DFT results

ZnCN2 (zinc carbodiimide) in R3m, no. 160 | hybrid DFT (HSE06) | calculated minimum direct energy gap: 4.62 eV
AlBP2 in R3m | HSE06@PBE | calculated band-gap energy: 1.18 eV
Zr4CN3 in Pm-3m, no. 221 | DFT (PBE) | E_form: -1.59 eV per atom
strontium nickel germanide (SrNi2Ge2) in I4/mmm, no. 139, (1 0 1) slab, 3.8 Å thick layer | optB88-vdW (remark: doubtful: it includes the strain energy of another functional's geometry) | surface energy γ: 1.08 J/m²
ordered ZnSe0.5Te0.5 in P-4m2, no. 115, under biaxial strain of -3.6% in the (001) plane | DFT (PBEsol) | calculated band-gap energy: 0.85 eV [expt.: unstrained ZnSe0.5Te0.5 (alloy, F-43m): band gap 2.3 eV]
LiBeAs in P4/nmm | GW (G₀W₀@PBE) | calculated band-gap energy: 1.66 eV
Be2TeSe in P-4m2 | DFT (PBEsol) | frequency of the highest optical mode at Γ in the computed cell: 591.1 cm⁻¹ | enthalpy of mixing ΔH_mix from the F-43m end members BeTe and BeSe: 36.45 meV atom⁻¹
strontium zinc antimonide (SrZn2Sb2) in P-3m1, no. 164 | DFT (r2SCAN) | V/N: 27.2 Å3/atom [expt.: volume 27.06 Å³/atom (diffraction)]